DFT (r2SCAN) predicts that RbF·2H2O (Fmm2) has a computed band gap of 5.98 eV.
PET-MAD-S 1.6 (machine-learned potential) gives Pb3Si (R3m) a lowest zone-center optical phonon frequency (negative if imaginary) of 24.92 1/cm.
r2SCAN+rVV10 predicts that Nb6PdPt (Pm-3) has an α_sol (flat surface) of 32 %, a LSPR quality factor −ε′/ε″ (λ = 633 nm) of 0.17, a R at 633 nm of 65 %, a visible light transmittance of a film 10 nm thick of 11 %, a reflectance difference between polarizations at 633 nm of 0 points and a mean imaginary relative permittivity ε″ due to interband transitions in the 800–2500 nm range of 72.4.
DFT (r2SCAN) predicts that cadmium silicon phosphide chalcopyrite has a high-frequency dielectric constant of 9.60.
DFT (r2SCAN) predicts that t-hafnium oxide has a compression modulus of 201 GPa. Measurements on HfO2 (PbCl2 type, Pnma) find a bulk modulus of 340 GPa.
r2SCAN+rVV10 gives TiGaAl2 (I4/mmm) a ΔHf of -0.45 eV atom⁻¹.
rSCAN gives zincblende silicon carbide (+2.4% strain applied along the [110] axis) a harmonic average of the effective mass of holes over crystal directions of 0.478 m_0, an elastic strain energy of 8.673 meV/atom and an applied uniaxial stress (σ > 0 for tension) of 11.12 GPa. When unstrained SiC (3C, F-43m) is measured, the hole mass is 0.45 m_e.
hybrid DFT (HSE06) predicts that TlHgBr3 (P4/mmm) has a computed lowest direct bandgap of 3.06 eV.
hybrid DFT (HSE06) gives CsKHfCl6 (P63mc) a computed lowest direct bandgap of 5.53 eV.
r2SCAN+rVV10 gives BaS2 (barium disulfide) (C2/c) a computed band gap of 1.92 eV. Experiment gives BaS2 (C2/c) a band gap of 2.7 eV (film, 295 K, optical transmission).
a calculation of effective masses (r2SCAN on HSE06+D3's structure, without spin-orbit coupling) predicts that In3AsSe3 (R3m) has a lowest hole effective mass in any crystal direction of 0.97 m_0, a mh* along the heaviest direction of 20.33 m_0, a splitting between the top two valence bands at the VBM of 0.00 eV, a minimum interband spacing to the next-higher band over near-edge electron states of 1.46 eV and a closest approach in energy of the top valence band to the next lower band around the VBM of 0.00 eV.
PET-MAD, by heating in classical dynamics gives BaThO3 (barium thorate) (Pnma) (temperature: 1600) a lowest temperature at which the thermally averaged structure changes symmetry on heating in MD with a foundation-model potential of 650 K.